First-principles data

- SrAu₄Zn₂Al (R3̄m, no. 166): r²SCAN E above hull 92 meV per atom, cohesive energy of the solid 3.19 eV/atom, total DOS at the Fermi energy 0.35 per eV per atom, bare linear specific-heat coefficient γb 6.56 mJ/(mol K²), D_calc 10.93 g/cm^3, E_form (SOC) -0.450 eV/atom
- Mo₃MnGa₂C₂ (P3m1, no. 156): r²SCAN E above hull 53 meV per atom, cohesive energy of the solid 5.26 eV/atom, total DOS at the Fermi energy 0.50 per eV per atom, bare linear specific-heat coefficient γb 9.52 mJ/(mol K²), D_calc 8.20 g/cm^3
- ScZrPd (Cmcm, no. 63): r²SCAN E above hull 73 meV per atom, cohesive energy of the solid 5.14 eV/atom, total DOS at the Fermi energy 0.74 per eV per atom, bare linear specific-heat coefficient γb 5.22 mJ/(mol K²), D_calc 6.90 g/cm^3
- ScCoB₂ (Pnma, no. 62): r²SCAN E above hull 28 meV per atom, cohesive energy of the solid 5.95 eV/atom, total DOS at the Fermi energy 0.21 per eV per atom, bare linear specific-heat coefficient γb 2.04 mJ/(mol K²), D_calc 5.20 g/cm^3
- V₆O₁₃ (Cm, no. 8): r2SCAN+U E above hull 0.0 meV per atom, total DOS at the Fermi energy 0.06 per eV per atom, bare linear specific-heat coefficient γb 2.9 mJ/(mol K²), D_calc 3.92 g/cm^3 [lab value: V6O13 (C2/m): density = 3.91 g/cm³]
- Li₇Sn₃ (P2₁/m, no. 11): r²SCAN E above hull 0.0 meV per atom, cohesive energy of the solid 2.51 eV/atom, total DOS at the Fermi energy 0.16 per eV per atom, bare linear specific-heat coefficient γb 3.7 mJ/(mol K²), D_calc 3.69 g/cm^3, E_form (SOC) -0.432 eV/atom [lab value: density = 3.72 g/cm³ (monoclinic, directly measured density)]
- Ti₂Ta₄Si₃C₃ (C2/c, no. 15): r²SCAN E above hull 77 meV per atom, cohesive energy of the solid 7.19 eV/atom, total DOS at the Fermi energy 0.45 per eV per atom, bare linear specific-heat coefficient γb 12.8 mJ/(mol K²), D_calc 9.75 g/cm^3, E_form (SOC) -0.687 eV/atom
- PtZnSn (F4̄3m, no. 216): r²SCAN E above hull 8 meV per atom, cohesive energy of the solid 3.96 eV/atom, total DOS at the Fermi energy 0.36 per eV per atom, bare linear specific-heat coefficient γb 2.58 mJ/(mol K²), D_calc 10.75 g/cm^3, E_form (SOC) -0.474 eV/atom
- cuprostibite (Cu₂Sb): r²SCAN E above hull 31 meV per atom, cohesive energy of the solid 3.41 eV/atom, total DOS at the Fermi energy 0.27 per eV per atom, bare linear specific-heat coefficient γb 1.92 mJ/(mol K²), D_calc 8.53 g/cm^3, E_form (SOC) 0.034 eV/atom [lab value: density = 8.339 g/cm³, formation enthalpy = -12 kJ/mol (thermochemical compilation)]
- Y₃Mg₃Rh₂Ga (P6̄2m, no. 189): r²SCAN E above hull 66 meV per atom, cohesive energy of the solid 4.04 eV/atom, total DOS at the Fermi energy 0.56 per eV per atom, bare linear specific-heat coefficient γb 11.88 mJ/(mol K²), D_calc 5.36 g/cm^3
- Ni₂IrZn (Cm, no. 8): r²SCAN E above hull 36 meV per atom, cohesive energy of the solid 4.58 eV/atom, total DOS at the Fermi energy 0.76 per eV per atom, bare linear specific-heat coefficient γb 7.16 mJ/(mol K²), D_calc 12.83 g/cm^3, E_form (SOC) -0.110 eV/atom
- SrScRuO₆ (P312, no. 149): r²SCAN E above hull 155 meV per atom, cohesive energy of the solid 5.38 eV/atom, total DOS at the Fermi energy 0.33 per eV per atom, bare linear specific-heat coefficient γb 7.02 mJ/(mol K²), D_calc 4.29 g/cm^3
- BaCa₅Zn₆ (Cmmm, no. 65): r²SCAN E above hull 57 meV per atom, cohesive energy of the solid 1.96 eV/atom, total DOS at the Fermi energy 0.69 per eV per atom, bare linear specific-heat coefficient γb 19.7 mJ/(mol K²), D_calc 3.89 g/cm^3
- TiBiSb (Ima2): r²SCAN E above hull 102 meV per atom, cohesive energy of the solid 3.45 eV/atom, total DOS at the Fermi energy 0.27 per eV per atom, bare linear specific-heat coefficient γb 1.89 mJ/(mol K²), D_calc 9.14 g/cm^3, E_form (SOC) -0.247 eV/atom
- Ba₃CuGa₂ (C2/c, no. 15): r²SCAN E above hull 27 meV per atom, cohesive energy of the solid 2.93 eV/atom, total DOS at the Fermi energy 0.70 per eV per atom, bare linear specific-heat coefficient γb 9.84 mJ/(mol K²), D_calc 5.11 g/cm^3
- HfPdGe (P6̄2m, no. 189): r²SCAN E above hull 37 meV per atom, cohesive energy of the solid 5.60 eV/atom, total DOS at the Fermi energy 0.24 per eV per atom, bare linear specific-heat coefficient γb 1.74 mJ/(mol K²), D_calc 11.75 g/cm^3, E_form (SOC) -0.819 eV/atom
- ordered MnGa₀.₅Al₀.₅ (Pmmm, no. 47): r²SCAN E above hull 0.0 meV per atom, cohesive energy of the solid 3.51 eV/atom, total DOS at the Fermi energy 0.33 per eV per atom, bare linear specific-heat coefficient γb 1.56 mJ/(mol K²), D_calc 6.13 g/cm^3
- Y8Rh5C12 (C2/m): r²SCAN E above hull 0.0 meV per atom, cohesive energy of the solid 6.57 eV/atom, total DOS at the Fermi energy 0.20 per eV per atom, bare linear specific-heat coefficient γb 11.8 mJ/(mol K²), D_calc 6.22 g/cm^3
- TlBi₂ (P6/mmm, no. 191): r2SCAN+rVV10 E above hull 18 meV per atom, cohesive energy of the solid 2.48 eV/atom, total DOS at the Fermi energy 0.46 per eV per atom, bare linear specific-heat coefficient γb 3.21 mJ/(mol K²), D_calc 11.03 g/cm^3, E_form (SOC) 0.011 eV/atom [lab value: Sommerfeld coefficient = 8.64 mJ/(mol K²) (below 4 K, by relaxation calorimetry, on a polycrystal)]
- Am₂BrF₄ (R3̄m, no. 166): r²SCAN E above hull 0.0 meV per atom, cohesive energy of the solid 5.00 eV/atom, total DOS at the Fermi energy 1.13 per eV per atom, bare linear specific-heat coefficient γb 18.69 mJ/(mol K²), D_calc 8.81 g/cm^3, E_form (SOC) -3.645 eV/atom
- PtTe (R3̄m, no. 166): r2SCAN+rVV10 E above hull 41 meV per atom, cohesive energy of the solid 4.64 eV/atom, total DOS at the Fermi energy 0.48 per eV per atom, bare linear specific-heat coefficient γb 2.28 mJ/(mol K²), D_calc 11.04 g/cm^3, E_form (SOC) -0.301 eV/atom [lab value: Sommerfeld coefficient = 3 mJ/(mol K²) (from 0.63 to 2.3 K, from the heat capacity, on a single crystal)]
- Ca₂Pt₄CuSb₃ (P4̄m2, no. 115): r²SCAN E above hull 63 meV per atom, cohesive energy of the solid 4.58 eV/atom, total DOS at the Fermi energy 0.39 per eV per atom, bare linear specific-heat coefficient γb 9.2 mJ/(mol K²), D_calc 10.09 g/cm^3, E_form (SOC) -0.706 eV/atom
- RbMnOSe (Pmmn): r²SCAN E above hull 176 meV per atom, cohesive energy of the solid 3.75 eV/atom, total DOS at the Fermi energy 0.12 per eV per atom, bare linear specific-heat coefficient γb 1.08 mJ/(mol K²), D_calc 4.35 g/cm^3
- V₄Mo₂Al₃ (C2/m, no. 12): r²SCAN E above hull 88 meV per atom, cohesive energy of the solid 4.73 eV/atom, total DOS at the Fermi energy 0.76 per eV per atom, bare linear specific-heat coefficient γb 16.11 mJ/(mol K²), D_calc 6.06 g/cm^3
- CePuAs₂ (P4/mmm, no. 123): r2SCAN+rVV10 E above hull 12 meV per atom, cohesive energy of the solid 5.08 eV/atom, total DOS at the Fermi energy 0.75 per eV per atom, bare linear specific-heat coefficient γb 7.12 mJ/(mol K²), D_calc 8.25 g/cm^3, E_form (SOC) -1.522 eV/atom
- MgWPd6 (P4/mmm): r²SCAN E above hull 0.0 meV per atom, cohesive energy of the solid 4.59 eV/atom, total DOS at the Fermi energy 0.21 per eV per atom, bare linear specific-heat coefficient γb 3.92 mJ/(mol K²), D_calc 11.78 g/cm^3, E_form (SOC) -0.298 eV/atom
- Pd6ZnIn (P4/mmm): r²SCAN E above hull 56 meV per atom, cohesive energy of the solid 3.94 eV/atom, total DOS at the Fermi energy 0.90 per eV per atom, bare linear specific-heat coefficient γb 16.96 mJ/(mol K²), D_calc 11.13 g/cm^3
- Ti₅CoAs₂ (I4/mcm, no. 140): r²SCAN E above hull 68 meV per atom, cohesive energy of the solid 4.97 eV/atom, total DOS at the Fermi energy 0.90 per eV per atom, bare linear specific-heat coefficient γb 17.04 mJ/(mol K²), D_calc 6.09 g/cm^3
- Na₂LiGaSb₂ (Ibam, no. 72): r2SCAN+rVV10 E above hull 24 meV per atom, cohesive energy of the solid 2.61 eV/atom, total DOS at the Fermi energy 0.02 per eV per atom, bare linear specific-heat coefficient γb 0.30 mJ/(mol K²), D_calc 4.06 g/cm^3, E_form (SOC) -0.527 eV/atom
- ZrTa2Mn9 (R-3m): r²SCAN E above hull 66 meV per atom, cohesive energy of the solid 4.24 eV/atom, total DOS at the Fermi energy 0.60 per eV per atom, bare linear specific-heat coefficient γb 17.0 mJ/(mol K²), D_calc 8.95 g/cm^3, E_form (SOC) -0.023 eV/atom
- BaAuZn (P6₃/mmc, no. 194): r²SCAN E above hull 0.0 meV per atom, cohesive energy of the solid 2.90 eV/atom, total DOS at the Fermi energy 0.71 per eV per atom, bare linear specific-heat coefficient γb 5.01 mJ/(mol K²), D_calc 7.94 g/cm^3, E_form (SOC) -0.600 eV/atom
- Ba₁₂MgZn₅ (Immm, no. 71): r²SCAN E above hull 31 meV per atom, cohesive energy of the solid 1.96 eV/atom, total DOS at the Fermi energy 0.73 per eV per atom, bare linear specific-heat coefficient γb 31.0 mJ/(mol K²), D_calc 4.06 g/cm^3